First-principles data

We ran r2SCAN+rVV10 on the barium strontium cadmium bromide BaSr2CdBr8 [P2/m] and found that its V/N is 36 Å3/atom.
We ran r2SCAN on ScSeS [C2/m] and found that its V/N is 23 Å3/atom.
We ran r2SCAN on TaW3 [R-3m] and found that its V/N is 16 Å3/atom.
When epsilon1-Cu3Ge [Pmmn] (+1% biaxial strain in the (001) plane) is calculated with PET-MAD-S 1.6 (machine-learned potential), the V/N is 12 Å3/atom.
When SbClOF8 [Pna21] is calculated with r2SCAN+rVV10, the V/N is 14 Å3/atom.
When the magnesium bromide MgBr2 [P-3m1] is calculated with r2SCAN+U, the V/N is 28 Å3/atom.
When the Co-Al compound CoAl [Pmmn] is calculated with HSE06 (remark: doubtful: it relaxed to a cell whose proportions differ from the given one's by over 8%), the V/N is 13 Å3/atom.
We ran PET-MAD-S 1.6 (machine-learned potential) on Mg2SiO4 [Fd-3m] (-3% uniaxial strain along [111]) and found that its V/N is 9 Å3/atom. Experimentally, unstrained Mg2SiO4 (Fd-3m) has a volume of 9.36 Å³/atom (diffraction).
We ran HSEsol on the Sc-Au-Cd compound Sc2Au4Cd3 [P-3m1] and found that its V/N is 19 Å3/atom.
We ran r2SCAN on the Nb-Cr-Mo compound Nb2Cr3Mo [R-3m] (+0.5% biaxial strain in the (0001) plane) and found that its V/N is 15 Å3/atom.
We ran r2SCAN on the Li-Th-Pd-In compound LiThPdIn [F-43m] and found that its V/N is 21 Å3/atom.
When the lead tin sulfide PbSn4S5 [R-3m] (+1.2% uniaxial strain along [0001]) is calculated with PBEsol, the V/N is 24 Å3/atom.
We ran r2SCAN+rVV10 on the Cu-Pd compound Cu5Pd [P4/mmm] and found that its V/N is 12 Å3/atom.
When the Ag-In-Ga compound Ag4InGa4 [P42/nmc] is calculated with r2SCAN, the V/N is 19 Å3/atom.
When Sc2Zn5Al [Amm2] is calculated with r2SCAN, the V/N is 16 Å3/atom.
When the neptunium plutonium sulfide NpPuS3 [Pnma] is calculated with r2SCAN, the V/N is 23 Å3/atom.
We ran HSE06 on the Y-Ni-Bi compound YNiBi [P63/mmc] and found that its V/N is 22 Å3/atom.
We ran PET-OMAD-S (machine-learned potential) on the lanthanum copper oxide LaCuO3 [R-3c] (-1% biaxial strain in the (10-10) plane) and found that its V/N is 11 Å3/atom. Measurements on unstrained LaCuO3 (R-3c) find a volume of 11.54 Å³/atom (diffraction).
We ran PET-OMat-S (machine-learned potential) on the V-Pt-Ga compound V6PtGa [Pm-3] and found that its V/N is 14 Å3/atom.
When Zn2Mg2S3Se [Pm] (+1.6% uniaxial strain along [010]) is calculated with r2SCAN-L, the V/N is 22 Å3/atom.
We ran r2SCAN on In2CdGeN4 [I-42m] and found that its V/N is 14 Å3/atom.
We ran r2SCAN+rVV10 on the actinium gallium telluride Ac5GaTe4 [I4/m] and found that its V/N is 37 Å3/atom.
We ran r2SCAN on Ge2Sn3C3 [Pm] (+1.5% uniaxial strain along [100]) and found that its V/N is 18 Å3/atom.
We ran mBEEF on the molybdenum gallium carbide Mo2GaC [P-6m2] and found that its V/N is 13 Å3/atom.
We ran r2SCAN on the hafnium vanadium boride HfV2B6 [P6/mmm] and found that its V/N is 9 Å3/atom.
We ran r2SCAN on VSb2O4 [P42/mbc] and found that its V/N is 15 Å3/atom.
We ran r2SCAN on SrSiF [R-3m] and found that its V/N is 20 Å3/atom.
When the Zr-Ni-Al compound Zr2Ni6Al5 [Pm-3] is calculated with revTPSS, the V/N is 13 Å3/atom.
When the barium cobalt oxide Ba3CoO4 [C2/c] is calculated with r2SCAN+U, the V/N is 19 Å3/atom.
We ran r2SCAN on Fr3PoF8 [I-42m] and found that its V/N is 22 Å3/atom.
When L10 FeNi [P4/mmm] is calculated with MEAM (force field), the V/N is 12 Å3/atom. Experiment gives FeNi (P4/mmm) a volume of 11.49 Å³/atom (diffraction).
We ran BLYP on antifluorite Li2Se and found that its V/N is 19 Å3/atom. Measurements on it find a volume of 18.05 Å³/atom (diffraction).